MgHfWO6 (P4_2nm) | r2SCAN | peak center of the strongest Raman line 867 cm-1 | percent area of the most intense Raman band 31 | scattering efficiency of the strongest Raman-active phonon 250 ×10⁻⁹ per cm per sr | Raman efficiency summed over all modes 800 ×10⁻⁹ per cm per sr | average high-frequency dielectric constant ε_∞ 4.74
ZnBeTe2 (I-42d) | r2SCAN+rVV10 and r2SCAN | peak center of the strongest Raman line 96 cm-1 | percent area of the most intense Raman band 32 | scattering efficiency of the strongest Raman-active phonon 490 ×10⁻⁹ per cm per sr | Raman efficiency summed over all modes 1500 ×10⁻⁹ per cm per sr | average high-frequency dielectric constant ε_∞ 7.39
alpha-GaPO4 | r2SCAN | peak center of the strongest Raman line 455 cm-1 | percent area of the most intense Raman band 28 | scattering efficiency of the strongest Raman-active phonon 50 ×10⁻⁹ per cm per sr | Raman efficiency summed over all modes 180 ×10⁻⁹ per cm per sr | average high-frequency dielectric constant ε_∞ 2.60 [experimental value: electronic permittivity 2.57 (optical)]
Mg2Ta2O7 (P-1) | r2SCAN | peak center of the strongest Raman line 834 cm-1 | percent area of the most intense Raman band 26 | scattering efficiency of the strongest Raman-active phonon 120 ×10⁻⁹ per cm per sr | Raman efficiency summed over all modes 470 ×10⁻⁹ per cm per sr | average high-frequency dielectric constant ε_∞ 3.68
wurtzite AlSb (P6_3mc) | r2SCAN+rVV10 and r2SCAN | peak center of the strongest Raman line 316 cm-1 | percent area of the most intense Raman band 44 | scattering efficiency of the strongest Raman-active phonon 420 ×10⁻⁹ per cm per sr | Raman efficiency summed over all modes 960 ×10⁻⁹ per cm per sr | average high-frequency dielectric constant ε_∞ 10.00 [experimental value: AlSb (F-43m): electronic permittivity 10.24 (300 K)]
Mg3BN3 (P4/mmm) | r2SCAN | peak center of the strongest Raman line 1059 cm-1 | percent area of the most intense Raman band 52 | scattering efficiency of the strongest Raman-active phonon 3400 ×10⁻⁹ per cm per sr | Raman efficiency summed over all modes 6500 ×10⁻⁹ per cm per sr | average high-frequency dielectric constant ε_∞ 4.65
Mg3CdO4 (Pmn21) | r2SCAN | peak center of the strongest Raman line 379 cm-1 | percent area of the most intense Raman band 17 | scattering efficiency of the strongest Raman-active phonon 19 ×10⁻⁹ per cm per sr | Raman efficiency summed over all modes 120 ×10⁻⁹ per cm per sr | average high-frequency dielectric constant ε_∞ 3.28
BaYCuSe3 (Cmcm) | r2SCAN+rVV10 and r2SCAN | peak center of the strongest Raman line 57 cm-1 | percent area of the most intense Raman band 22 | scattering efficiency of the strongest Raman-active phonon 220 ×10⁻⁹ per cm per sr | Raman efficiency summed over all modes 1000 ×10⁻⁹ per cm per sr | average high-frequency dielectric constant ε_∞ 6.76
ordered CdSe0.5S0.5 (P-4m2) | r2SCAN+rVV10 and r2SCAN | peak center of the strongest Raman line 145 cm-1 | percent area of the most intense Raman band 32 | scattering efficiency of the strongest Raman-active phonon 80 ×10⁻⁹ per cm per sr | Raman efficiency summed over all modes 250 ×10⁻⁹ per cm per sr | average high-frequency dielectric constant ε_∞ 6.00
AuBrF6 (P2_1) | r2SCAN+rVV10 and r2SCAN | peak center of the strongest Raman line 635 cm-1 | percent area of the most intense Raman band 21 | scattering efficiency of the strongest Raman-active phonon 280 ×10⁻⁹ per cm per sr | Raman efficiency summed over all modes 1300 ×10⁻⁹ per cm per sr | average high-frequency dielectric constant ε_∞ 2.83
epsilon-MoO3 | r2SCAN+rVV10 and r2SCAN | peak center of the strongest Raman line 785 cm-1 | percent area of the most intense Raman band 49 | scattering efficiency of the strongest Raman-active phonon 4100 ×10⁻⁹ per cm per sr | Raman efficiency summed over all modes 8400 ×10⁻⁹ per cm per sr | average high-frequency dielectric constant ε_∞ 5.07 [experimental value: MoO3 (Pnma): electronic permittivity 5.7]
Zn3Se2S (Cc) | r2SCAN | peak center of the strongest Raman line 179 cm-1 | percent area of the most intense Raman band 38 | scattering efficiency of the strongest Raman-active phonon 41 ×10⁻⁹ per cm per sr | Raman efficiency summed over all modes 110 ×10⁻⁹ per cm per sr | average high-frequency dielectric constant ε_∞ 6.08